{"formula": "SnGeMo2O8", "sg": "Imm2", "xc": "TASK", "remark": "not the ground state", "electronic density of states near the Fermi level (within about 0.4 eV) [states/eV per atom]": 0.154, "spin polarization around the Fermi energy [%]": 100, "maximum site-projected spin moment [μ_B]": 1.964}
{"formula": "C14H13N3O3S", "sg": "P21", "xc": "hybrid DFT (HSE06)", "computed energy gap [eV]": 4.43}
{"formula": "CaCoNiSi2", "sg": "I-4", "xc": "SevenNet-0 (machine-learned potential)", "transverse elastic wave velocity in the polycrystal [km/s]": 3.016, "Debye temperature from elastic constants [K]": 406.5}
{"formula": "GaAtCl", "sg": "C2/m", "xc": "r²SCAN+rVV10", "⟨V_Bader⟩(Ga) [Å³]": 18.1, "⟨V_Bader⟩(At) [Å³]": 50.8, "⟨V_Bader⟩(Cl) [Å³]": 34.9}
{"formula": "cubic CdS(110)/BeTe(110) interface", "xc": "hybrid DFT (HSE06)", "remark": "this method missed its lab check", "conduction band lineup (CdS measured from BeTe) [eV]": -1.75}
{"formula": "C2H7NaO4S2", "sg": "Pna2_1", "xc": "r²SCAN+rVV10", "hull distance [meV atom⁻¹]": 94, "energy of cohesion [eV per atom]": 3.98, "mass per unit volume [g cm⁻³]": 1.75}
{"formula": "Zn2CoWO6", "sg": "R3", "xc": "r²SCAN+U", "magnitude of the spin contribution to the cobalt magnetic moment in the presence of SOC [μ_B]": 2.59}
{"formula": "Zn2VIO7", "sg": "Pc", "xc": "DFT (r2SCAN)", "wavenumber of the highest-lying longitudinal polar phonon [cm^-1]": 961}
{"formula": "Ba3MnO5", "sg": "I4/mcm", "xc": "r²SCAN+U", "G-modulus [GPa]": 36.4, "E [GPa]": 94.6, "Poisson's ratio": 0.30, "mass per unit volume [g cm⁻³]": 5.83, "bulk modulus [GPa]": 78.3, "universal anisotropy index A^U": 0.10}
{"formula": "potassium hexafluororhenate(IV) (K2ReF6)", "sg": "P-3m1", "xc": "DFT (r2SCAN)", "volume per atom [Å³ per atom]": 14.9, "expt.": "volume = 15.34 Å³/atom (diffraction)"}
{"formula": "EuMgRh", "sg": "P-62m", "xc": "DFT (r2SCAN)", "ΔH_f [eV per atom]": -0.44}
{"formula": "C9H20ClO3PV", "sg": "P-1", "xc": "r²SCAN+rVV10 shifted to the HSE06 gap", "zero-frequency electronic refractive index": 1.63, "clamped-ion dielectric permittivity ε(∞)": 2.67, "n(589 nm)": 1.65, "birefringence Δn at long wavelengths": 0.046, "optical anisotropy Δn (589 nm)": 0.049, "Abbe number V_d": 58}
{"formula": "GdSc23Te12S24", "sg": "Pmm2", "xc": "r²SCAN+rVV10", "G-modulus [GPa]": 33, "E [GPa]": 83}
{"formula": "Mn3O5F", "sg": "P2/m", "xc": "r²SCAN+U", "computed full band gap of the gapped spin channel [eV]": 2.55}
{"formula": "HHgOF", "sg": "Pnma", "xc": "DFT (PBEsol)", "remark": "doubtful: two programs disagree under PBEsol", "lowest ω_opt(Γ) (< 0 if imaginary) [cm^-1]": -96.02}
{"formula": "PtV2S6", "sg": "C2/m", "xc": "r²SCAN+rVV10", "bulk modulus B_0 [GPa]": 50}
{"formula": "AgBSe2", "sg": "C2/m", "xc": "r²SCAN+rVV10", "bulk modulus B_0 [GPa]": 18}
{"formula": "ordered Cd0.75Hg0.25S", "sg": "R3m", "case": "biaxially strained by +3% in the (11-20) plane", "xc": "MN15", "remark": "doubtful: the result may have an error that comes from the set-up or the analysis", "E_onset (α = 10 μm⁻¹) [eV]": 3.217}
{"formula": "dibarium silicide (Ba2Si)", "sg": "Pnma", "xc": "DFT (r2SCAN)", "bulk modulus B_0 [GPa]": 24}
{"formula": "BiMg2VO6", "sg": "Pnma", "xc": "r²SCAN shifted to the HSE06 gap", "photon energy hν at the 1 per micron onset of direct absorption [eV]": 4.67, "computed offset of the absorption onset above the band gap [eV]": 0.06, "photon energy hν at the 10 per micron onset of direct absorption [eV]": 4.79, "absorption coefficient at 589 nm from direct transitions [per μm]": 0.00, "photovoltaic efficiency limit of a 0.5 μm film from direct optical transitions [%]": 0.0}
{"formula": "ordered AgTe0.5S1.5", "sg": "Cc", "xc": "r²SCAN shifted to the HSE06 gap", "refractive index at 589 nm nearly normal to the ab plane": 2.96, "refractive index at 589 nm in a direction 3° from the a axis": 3.19, "refractive index n along [010] at λ = 589 nm": 3.21}
{"formula": "Al2CO", "sg": "Pna21", "xc": "r²SCAN shifted to the HSE06 gap", "photon energy hν at the 1 per micron onset of direct absorption [eV]": 4.50, "computed offset of the absorption onset above the band gap [eV]": 0.57, "photon energy hν at the 10 per micron onset of direct absorption [eV]": 4.81, "absorption coefficient at 589 nm from direct transitions [per μm]": 0.00, "photovoltaic efficiency limit of a 0.5 μm film from direct optical transitions [%]": 0.0}
{"formula": "melt-quenched amorphous Hf18.18Si18.18N18.18O45.45 (at.%)", "case": "substitutional F impurity at the O site, average over sites, Fermi level at the valence band maximum, referenced to the F2 and O2 molecules", "xc": "DFT (r2SCAN)", "remark": "the same calculation in HSE06 failed its lab check in oxides; a learned potential made the glass", "ΔH_f of the defect, charge state +1 [eV]": -1.55, "ΔH_f of the defect, charge state 0 [eV]": 1.54, "ΔH_f of the defect, charge state -1 [eV]": 4.19}
{"formula": "Ca2ZnAsSb", "sg": "Cmc2_1", "xc": "PBEsol+D3", "remark": "doubtful: it includes the strain energy of another functional's geometry", "ΔH_f [eV per atom]": -0.92}
{"formula": "Na4SeO5", "sg": "I4", "xc": "hybrid DFT (HSE06)", "computed E_g (direct) [eV]": 3.58, "computed energy gap including spin-orbit interaction [eV]": 3.35}
{"formula": "TiW5Al2", "sg": "P-4m2", "xc": "EAM (force field)", "Hill shear modulus [GPa]": 101.5, "E_Hill [GPa]": 268.7, "second-order elastic constant C11 [GPa]": 441.5, "second-order elastic constant C12 [GPa]": 154.8, "second-order elastic constant C13 [GPa]": 156.8, "second-order elastic constant C33 [GPa]": 463.0}
{"formula": "SrSe2", "sg": "Pnnm", "xc": "CAM-B3LYP", "computed minimum vertical band gap [eV]": 5.448}
{"formula": "LaGa3", "sg": "C2/m", "xc": "DFT (r2SCAN)", "interband imaginary permittivity ε″ at 3 eV": 19, "interband imaginary permittivity ε″ at 5 eV": 9.1}
{"formula": "LiAlCl4", "sg": "P21/c", "case": "(100) surface, ending in Cl over Cl and Al, from the bulk band edges", "xc": "hybrid DFT (HSE06)", "surface electron affinity χ [eV]": 2.51}
{"formula": "Nb2Cr3Si", "sg": "P6_3/mmc", "xc": "DFT (r2SCAN)", "absolute value of the nuclear quadrupole coupling constant of chromium [MHz]": 17.5, "highest NQR transition frequency for Cr [MHz]": 9.72, "Si-site V_zz [×10²¹ V/m²]": -3.38, "Si quadrupolar asymmetry parameter η_Q": 0.00}
{"formula": "SrLaIn", "sg": "P3m1", "xc": "DFT (r2SCAN)", "−Re(ε)/Im(ε) at a wavelength of 633 nm": 0.19, "solar absorptance α_s (opaque) [%]": 45, "visible light transmittance of a 10 nm film [%]": 32, "spectral width of the hyperbolic regime [eV]": 0.00, "interband ε_2 averaged over 800–2500 nm": 37}
{"formula": "Ca5SnS6", "sg": "C2/m", "xc": "DFT (r2SCAN)", "hull distance [meV atom⁻¹]": 33, "energy of cohesion [eV per atom]": 4.72, "mass per unit volume [g cm⁻³]": 3.01, "DFT+SOC formation energy [eV per atom]": -2.096}